First-principles data

When Ti2NbAl5 in Pmmm, #47 is calculated with HSE12s, the volume is 15.9 Å3/atom.
When LiTiF5 in C2/c, #15 is calculated with r²SCAN+U, the volume is 13.0 Å3/atom.
We ran r2SCAN on Cd2Ti3O8 in C2/m, #12 and found that its volume is 12.0 Å3/atom.
When Sc2IrO5 in Cc, #9 is calculated with HSE06, the volume is 11.4 Å3/atom.
When Mg3BiN in Pm-3m, #221 is calculated with r2SCAN, the volume is 17.0 Å3/atom.
In experiments on unstrained Cu2SnS3 (Cc), the volume is 20.06 Å³/atom (293 K, diffraction). When dicopper tin trisulfide (Cu2SnS3) in Imm2, #44 (+2% equibiaxial strain in (001)) is calculated with HSE06, the volume is 20.6 Å3/atom.
We ran MS-PBEl on Pd2Se3 in R-3, #148 and found that its volume is 21.1 Å3/atom.
In the lab, Nb (Im-3m) shows a volume of 17.98 Å³/atom (diffraction). When niobium (Nb) in Cccm, #66 is calculated with SOGGA, the volume is 17.8 Å3/atom.
We ran r²SCAN+SOC on ScHf2Rh3 in P4/mmm, #123 and found that its volume is 17.0 Å3/atom.
When Li2HfS3 in C2/c, #15 is calculated with r2SCAN, the volume is 17.6 Å3/atom.
When KBiN2 in Fd-3m is calculated with r²SCAN+rVV10, the volume is 26.4 Å3/atom.
As measured, unstrained InN (P63mc) has a volume of 15.39 Å³/atom (diffraction). We ran MS-B86bl on rocksalt indium nitride in Fm-3m, #225 (+1.5% uniaxial deformation along [110]) and found that its volume is 12.9 Å3/atom.